We ran r²SCAN+rVV10 on HfZr3OBr4 (R3m) and found that its D_calc is 6.33 g/cm3, its decomposition energy ΔE_d (compound minus competing phases) is 23 meV atom⁻¹, its cohesive energy (E_coh) is 5.37 eV per atom and its DOS at E_F is 0.12 per eV per atom.
We ran GGA-PBEsol on ZrMnFe intermetallic (Imma, No. 74) and found that its atomic volume is 13.8 Å³ per atom.
When α-Zr (P63/mmc, No. 194) (uniaxial [11-20] strain of +2.4%) is calculated with GGA-PBE, the D(E) averaged from about 0.2 eV below to about 0.2 eV above E_F is 1.034 states/eV per atom.
We ran PET-OMAD-S (machine-learned potential) on WMoSi4 (P4/mmm) and found that its atomic volume is 13.3 Å³ per atom.
We ran r²SCAN on SnP (I4mm) and found that its atomic volume is 22.4 Å³ per atom.
When CdI2-type CoO2 is calculated with r²SCAN+D3(BJ), the atomic volume is 9.6 Å³ per atom. As measured, CoO2 (Cm) has a volume of 10.12 Å³/atom (diffraction).
We ran a fit to the RPA's screening (on r²SCAN's bands) on cubic perovskite KCaCl3 and found that its screening wavenumber is 1.24 Å⁻¹.
When the gallium iridium sulfide GaIrS3 (Cmc21, No. 36) is calculated with DD-r²SCANH with spin-orbit coupling, the calculated band gap is 2.16 eV.
When the aluminum antimonide AlSb (F-43m, No. 216) is calculated with GLLB-SC, the electron effective mass m* is 0.35 m_e. As measured, AlSb (F-43m) has an electron mass of 0.3 m_e (optical).
When BF3 (P41212, No. 92) is calculated with r²SCAN+D4, the D_calc is 2.15 g/cm3. Measurements on BF3 (phase not stated) find a density of 1.87 g/cm³ (143 K, solid, relative density).
We ran HSE on MgSb2O6 (P-31m, No. 162) and found that its calculated band gap is 4.36 eV. In experiments on MgSb2O6 (P42/mnm), the optical gap is 4.3 eV (powder, optical).
We ran LDA on the (100) face of titanium nickel silicide TiNiSi2 (Pmn21, No. 31) (3.8 Å slab) and found that its E_vac − E_F is 4.70 eV.